Calculated properties

* K2Ga2As2O in C2/m: DFT-r2SCAN ΔEf -1.01 eV atom⁻¹
* Hg6Ti2VS6 in R-3: DFT-r2SCAN (remark: the magnetic order is undecided) highest magnetic moment on any atom 1.25 μB, Js 0.05 T, magnitude of the spin polarisation of the Fermi-level density of states 41 %, energetic preference for ferromagnetism over the lowest-lying alternative ordering 3 meV per magnetic atom
* Ni2AsTe in P-6m2: DFT-r2SCAN 400–700 nm absorption cross section per volume of a sphere in water in the small-particle limit 24 μm²/μm³, 700–1350 nm absorption cross section per volume of a sphere in water in the small-particle limit 3.8 μm²/μm³
* SrRu2Ga5 in Immm, No. 71, on the lattice of SrCo2Ga5: DFT-PBEsol density of electronic states g(E) within roughly 0.2 eV on either side of the Fermi level 0.465 states/eV per atom
* Ba3PbUS6 in R-3c, No. 167: DFT-HSE06 computed direct band gap 2.57 eV
* SrAl2(PO4)2F2 in P212121, No. 19: DFT-r2SCAN (remark: signs depend on the cell's orientation) ionic Pockels tensor component r63^ion 0.36 pm/V, ionic Pockels tensor component r41^ion -0.37 pm/V, ionic Pockels tensor component r52^ion 0.13 pm/V
* NaAsS2 in P21/c, No. 14, at 300 K: DFT-r2SCAN phonon frequency below which 50% of the heat is carried for a grain size of 100 nm 49 cm-1, phonon frequency below which 90% of the heat is carried for a grain size of 100 nm 157 cm-1
* Ca3CuRhO6 in C2/c, No. 15, at 300 K: DFT-r2SCAN cubic anharmonicity of the forces at classical thermal amplitudes as a percentage of the harmonic term 16, four-phonon share of heat-carrying phonon scattering in per cent 7, percentage of lattice thermal conductivity from wave-like tunnelling 14
* PbSb2O6-type CaSb2O6 in P-31m: DFT-r2SCAN average volume per atom 13.4 Å3/atom [experiment: volume 13.27 Å³/atom (294 K, diffraction)]
* CuAg3Zn4 in P4/mmm, No. 123: DFT-r2SCAN CIELAB lightness 85, a* (CIELAB colour) 5, b* 8, chroma (C*ab) 10
* Ta2Fe3Si in P63/mmc, No. 194: DFT-r2SCAN 450 nm reflectance 57 %, 550 nm reflectance 53 %, 633 nm reflectance 57 %, 650 nm reflectance 57 %
* La5Bi3Br in P63/mcm, No. 193: r²SCAN+rVV10 magnetization M 0.00 μB/atom